* Pd2Ta5 (space group I4/mmm), under biaxial strain of +1.6% in the (001) plane: HSE06 average volume per atom 17.3 A^3/atom
* Cd3NaO4 (space group Pm-3m): r²SCAN average volume per atom 12.5 A^3/atom
* Pt3La3Si7 (space group Amm2): r²SCAN average volume per atom 19.1 A^3/atom
* Ti2NpLi3Se6 (space group C2/m): r²SCAN average volume per atom 21.0 A^3/atom
* SrPtSbO6 (space group P312): r²SCAN average volume per atom 14.4 A^3/atom
* Ga2Mo5Hf (space group P-4m2): PET-OMat-S (machine-learned potential) average volume per atom 16.0 A^3/atom
* Bi5O7F (space group P-1): r²SCAN+rVV10 average volume per atom 17.0 A^3/atom
* RbO3 (space group P2_1): LDA average volume per atom 15.4 A^3/atom
* TaSiO4 (space group C2/m): HSE06 average volume per atom 9.6 A^3/atom
* W2HfS8 (space group P-3m1): r²SCAN+D3(BJ) average volume per atom 25.3 A^3/atom
* BeBaPH (space group P3m1): MACE-MPA-0 (machine-learned potential) average volume per atom 17.9 A^3/atom
* La2O2Te (space group I4/mmm): HSE06 average volume per atom 22.3 A^3/atom; vs expt.: volume 22.26 Å³/atom (diffraction)
* Ni4La3Si2 (space group C2/m): r²SCAN average volume per atom 19.6 A^3/atom
* Ga8Rh4Sc3 (space group Fm-3m): r²SCAN average volume per atom 15.7 A^3/atom
* OsLaO5 (space group C2/c): r²SCAN average volume per atom 15.3 A^3/atom
* HgCu2SiTeS3 (space group Cm): r²SCAN average volume per atom 21.3 A^3/atom
* BaB6 (space group Pm-3m): BEEF-vdW average volume per atom 11.2 A^3/atom; vs expt.: volume 11.11 Å³/atom (diffraction)
* Bi3Mg3La (space group R-3): r²SCAN+rVV10 average volume per atom 32.2 A^3/atom
* CdSe (space group R3m), under uniaxial strain of -3% in the [1-100] direction: PET-MAD-S 1.6 (machine-learned potential) average volume per atom 28.6 A^3/atom; vs expt.: unstrained CdSe (P63mc): volume 28.05 Å³/atom (diffraction)
* Bi2O2Se (space group I4/mmm), under uniaxial strain of +0.75% in the [100] direction: r²SCAN0 average volume per atom 18.3 A^3/atom; vs expt.: unstrained Bi2O2Se (I4/mmm): volume 18.49 Å³/atom (diffraction)
* Mo2ScAgO8 (space group P-3m1): r²SCAN average volume per atom 15.6 A^3/atom
* vacancy-ordered double perovskite Rb2SnBr6 (space group Fm-3m): B3LYP average volume per atom 38.5 A^3/atom
* NiAs-type RhBi (space group P63/mmc): vdW-DF average volume per atom 23.1 A^3/atom; vs expt.: volume 20.55 Å³/atom (diffraction)
* PdCoYSi2 (space group I-4m2): r²SCAN average volume per atom 16.0 A^3/atom